compound & symmetry & case & experimental value & theory & remark & result \\
\hline
fluorite-type SrCl2 & Fm-3m & - & thermal conductivity = 2.11 W/(m K) (ceramic, 300 K, hot-pressed, impure, corrected for 3 vol% TiO2 opacifier) & PET-OMat-S (machine-learned potential) & - & lowest optical phonon at the zone centre (negative if imaginary) 126.8 cm⁻¹; mean lattice thermal conductivity at 300 K 1.948 W/(m K); mean lattice thermal conductivity at 300 K with a single isotope of each element 1.957 W/(m K) \\
Ti3VSn2N2 & P3m1 & - & - & r2SCAN & - & volume 14.2 Å³/atom \\
UB2O6 & C2/c & - & density = 5.1 g/cm³ (calculated from X-ray cell, X-ray diffraction) & r²SCAN+rVV10 & - & density 5.27 g/cm³; cohesive energy 6.85 eV/atom \\
Ni3B & Pnma & double counting: fixed, kelvin: 600 & - & PBEsol+DMFT at 600 K with a fixed double counting & - & magnetic ions' share of the states at the poorer edge of the gap by DMFT, taken as 0 if there is no gap or a wide band sets it 0.0 % \\
GaBAs2 & R3m & under uniaxial strain of +1.5% in the [0001] direction & - & r2SCAN & - & volume 18.3 Å³/atom \\
AgZnGaTe3 & C222_1 & - & - & r²SCAN+rVV10 & - & volume 29.4 Å³/atom \\
SrRuGeF & P4/nmm & - & - & r2SCAN & - & energy of formation -1.86 eV/atom \\
RhReAs2Te2 & P2_1 & - & - & r2SCAN & - & density 9.38 g/cm³; energy above competing phases 41 meV/atom; cohesive energy 4.21 eV/atom \\
V5Co4Ge4 & I-42m & - & - & r2SCAN & - & energy of formation -0.28 eV/atom \\
ScZn2Ge & P4/mmm & - & - & r2SCAN & - & volume 16.3 Å³/atom \\
ZnO & F-43m & under uniaxial strain of -1.2% in the [110] direction & unstrained ZnO (P63mc): Poisson's ratio = 0.351 (ceramic, 298 K, 0.5% porosity), longitudinal speed of sound = 6.4 km/s (300 K), Debye temperature = 414 K (calorimetric, T→0 limit from published cryogenic heat capacities); unstrained ZnO (wurtzite, P63mc): transverse speed of sound = 2945 m/s & PBEsol & - & Poisson's ratio (Hill average) 0.381; longitudinal speed of sound in a polycrystal 5.897 km/s; transverse speed of sound in a polycrystal 2.583 km/s; elastic Debye temperature 382.1 K \\
B2 CoAl & Pm-3m & - & - & EAM (force field) & - & volume 13.1 Å³/atom \\
Y(OH)2F & P-1 & - & - & DD-r²SCANH with spin-orbit coupling & - & calculated band gap 9.08 eV \\
WRu2Al & Fm-3m & - & - & LDA & - & bulk modulus 293 GPa \\
GeHSeF & P2_1 & - & - & r2SCAN & - & least direct gap in r2SCAN, from whose bands the model starts 1.52 eV \\
SnSi5Ge6 & C2 & under uniaxial strain of +3% in the [010] direction & - & PBEsol & doubtful: the gap is so narrow that the bands may be inverted & hole mass (harmonic mean over directions) 0.106 m_e \\
SbAsTe2I2 & Cm & - & - & r²SCAN+rVV10 & - & net moment 0.00 μB/atom \\
Ga2AlAs3 & P3m1 & - & - & GW (G0W0 from PBE) & - & calculated band gap 1.52 eV \\
α-Na3Hg & - & - & density = 3.56 g/cm³ (α, Na3As type, 307 K, X-ray density from lattice parameters) & PBE & - & density 3.57 g/cm³; energy above competing phases 15 meV/atom; cohesive energy 1.00 eV/atom; states at Fermi level 0.41 per eV per atom \\
PtTe & P6_3/mmc & at the lattice parameters of ZrTe & - & PBE & doubtful & density of states within about 0.2 eV of the Fermi level 0.783 states/eV per atom; mean Fermi velocity 4.896 10⁵ m/s \\
Rb3AgO & Pm-3m & - & - & r2SCAN & - & density 3.63 g/cm³; energy above competing phases 74 meV/atom; cohesive energy 2.17 eV/atom \\
CaCP2 & R-3m & - & - & PET-OMat-S (machine-learned potential) & - & lowest optical phonon at the zone centre (negative if imaginary) 125.2 cm⁻¹ \\
Na2LiP & Cmcm & - & - & r²SCAN+rVV10 & - & volume 20.8 Å³/atom \\
Pd3AuTl2Se & I4/mmm & - & - & r2SCAN & - & phonon-limited resistivity at 300 K along the best direction 57.65 μΩ cm \\